compound, symmetry, case, experimental value, theory, remark, result
beta1-potassium hexafluorouranate(IV), -, -, -, PBEsol+SOC, -, maximum atom-resolved spin moment 1.582 μB; largest absolute orbital contribution to an atom's magnetic moment 2.774 μB
ordered Sc0.5In0.5N, #141, at p = 5 GPa, -, GGA-PBEsol, -, volume 11.6 Å³ per atom
CsMnCl4, C2/m, -, -, r2SCAN+U+rVV10, -, average electron effective mass 13.00 m_e
PrZn5, #191, -, -, r2SCAN meta-GGA, -, elastic modulus c11 123 GPa; elastic modulus c12 72.5 GPa; elastic modulus c13 53.6 GPa; elastic modulus c33 169 GPa; elastic modulus c44 64.3 GPa
LaRh2(111)/Nb2O5(100) interface, -, -, -, r2SCAN+rVV10, this method failed a lab check: work of separation, work of interfacial separation 1.81 J m⁻²
Zr12PtIn3, #123, -, -, r2SCAN meta-GGA, -, density of states at the Fermi level 1.01 per eV per atom
WTeSe/GaSe vdW heterojunction, -, -, -, HSE06 with r2SCAN's spin-orbit shift, -, computed E_g(GaSe) 2.98 eV; computed E_g(WTeSe) 1.49 eV
Mg2Be3(PO4)3(OH)·6H2O, P63, -, -, r2SCAN meta-GGA, -, energy above the convex hull 0.0 meV/atom; E_coh 4.70 eV per atom; ρ 2.34 g cm⁻³
Ta8V, #139, -, -, r2SCAN meta-GGA, -, volume 17.6 Å³ per atom
Na2AgPaCl8, #10, -, -, r2SCAN+rVV10 shifted to the HSE06 gap, -, n(0) 1.79; optical dielectric constant 3.21; n(589 nm) 1.88; Δn(λ → ∞) 0.094; birefringence at 589 nm 0.203; direct absorption onset at α = 1 μm⁻¹ 2.39 eV
non-crystalline GeAsSe (atomic ratio Ge:As:Se = 44:24:32), -, -, -, r2SCAN+rVV10, a learned potential made the glass, optical dielectric constant 13.4; static dielectric constant ε_0 19.7
C8H7BrN2, #14, -, -, r2SCAN+rVV10, -, energy above the convex hull 285 meV/atom; E_coh 4.95 eV per atom; ρ 1.84 g cm⁻³
quaternary Heusler MnFeCoGa, #216, -, -, "r2SCAN+DMFT at 600 K with a fixed double counting, paramagnetic", -, DMFT gap in the paramagnetic phase 0.0 eV; largest DMFT instantaneous on-site magnetic moment (z component) 3.30 μB; largest long-lived local moment of the paramagnet along a single axis from dynamical mean-field theory 3.02 μB
C16H20Br4CdN6O8, #2, -, -, r2SCAN+rVV10, -, ⟨q_Bader⟩(Cd) 1.38 e; ⟨q_Bader⟩(C) 0.54 e; ⟨q_Bader⟩(O) -1.26 e; ⟨q_Bader⟩(N) -0.98 e; ⟨q_Bader⟩(H) 0.30 e; ⟨q_Bader⟩(Br) -0.02 e
SrHg2, Imma, -, -, r2SCAN meta-GGA, -, free-carrier plasma frequency 4.01 eV; root-mean-square Fermi velocity 5.50 ×10⁵ m/s; interconnect figure of merit ρλ 19.2 ×10⁻¹⁶ Ω m²; smallest principal plasma frequency 3.73 eV; largest principal value of ω_p 4.31 eV; resistivity × MFP along the best axis 17.9 ×10⁻¹⁶ Ω m²
ZrNi2B2, #139, -, -, r2SCAN meta-GGA, -, ⟨q_Bader⟩(Zr) 1.82 e; ⟨q_Bader⟩(Ni) -0.21 e; ⟨q_Bader⟩(B) -0.70 e
PtZn4, #198, -, -, r2SCAN meta-GGA, -, enthalpy of formation -0.33 eV per atom
Ba2Zr3O8, C2/m, holes, -, r2SCAN+SOC, -, thermoelectric power (TEP) at 600 K with doping of 1e+18 per cubic centimetre 823 μV/K; thermoelectric power (TEP) at 600 K with doping of 1e+19 per cubic centimetre 624 μV/K; thermoelectric power (TEP) at 600 K with doping of 1e+20 per cubic centimetre 426 μV/K; thermoelectric power (TEP) at 600 K with doping of 1e+21 per cubic centimetre 228 μV/K
LaYSb, #129, -, -, r2SCAN+rVV10, -, free-carrier plasma frequency 2.60 eV; root-mean-square Fermi velocity 3.30 ×10⁵ m/s; interconnect figure of merit ρλ 26.8 ×10⁻¹⁶ Ω m²; smallest principal plasma frequency 1.52 eV; largest principal value of ω_p 3.00 eV; resistivity × MFP along the best axis 20.1 ×10⁻¹⁶ Ω m²
MgBe2Te3, #9, -, -, HSE06 hybrid DFT, -, optical dielectric constant 6.19; refractive index 2.49; double refraction 0.014; normal-incidence reflectance below the band gap 0.182; clamped-ion polarisability 23.3 Å³ per formula unit
ordered AgI0.75Br0.25, #121, -, -, r2SCAN+D3(BJ), without LO-TO splitting, highest phonon wavenumber at q = 0 (without LO–TO splitting) 132 cm-1
CrAu3, I4/mmm, -, -, r2SCAN meta-GGA, -, first-neighbor distance r(Cr–Au) 2.85 angstrom; shortest Au–Au bond length 2.86 angstrom
4H-carborundum, -, Ti_Si-Ga_Si associate, -, HSE06 hybrid DFT, -, total magnetic moment in charge state 0 1 μB; total magnetic moment in charge state -1 0 μB
Sc6MnCo5, #71, -, -, r2SCAN meta-GGA, -, main component V_zz of the EFG tensor at Mn 0.75 ×10²¹ V/m²; asymmetry parameter of the electric field gradient at Mn 0.75; Mn NQCC (absolute value) 5.97 MHz; highest pure quadrupole resonance frequency of manganese 1.64 MHz
Y2Ni4GaSi3, #115, -, -, r2SCAN meta-GGA, -, main component V_zz of the EFG tensor at Y 3.33 ×10²¹ V/m²; asymmetry parameter of the electric field gradient at Y 0.33; main component V_zz of the EFG tensor at Ga -5.09 ×10²¹ V/m²; asymmetry parameter of the electric field gradient at Ga 0.00; Ga NQCC (absolute value) 21.1 MHz; highest pure quadrupole resonance frequency of gallium 10.5 MHz
La6PtN4, Cmcm, -, -, r2SCAN meta-GGA, -, spin-orbit-corrected cohesive energy E_coh 5.64 eV per atom
Hf2TiN4, #36, -, -, r2SCAN+rVV10, -, net magnetic moment μ 0.00 μ_B/atom
YCrGeO5, #55, -, -, r2SCAN+U and HSE06, -, "ω_LO,max 880 cm-1"
Sr2ScPd3Sb4, #115, -, -, r2SCAN meta-GGA, -, rigidity modulus 21.9 GPa; Young's modulus of elasticity 59.8 GPa; Poisson's ratio σ 0.37; ρ 6.95 g cm⁻³; K 74.3 GPa; Ranganathan–Ostoja-Starzewski anisotropy index 0.15
Ca2LaCu4Ga2 (110), #12, 7.8 Å thick film, -, r2SCAN+SOC, doubtful: it includes the strain energy of another functional's geometry, specific surface energy 1.10 J m⁻²
indite (iron diindium tetrasulfide), -, -, "FeIn2S4 (alloy, Fd-3m): band gap 1.38 eV (300 K, optical transmission)", r2SCAN meta-GGA, -, computed band-gap energy 0.13 eV
Y3AlH, Pm-3m, -, -, r2SCAN meta-GGA, -, bulk modulus K 57 GPa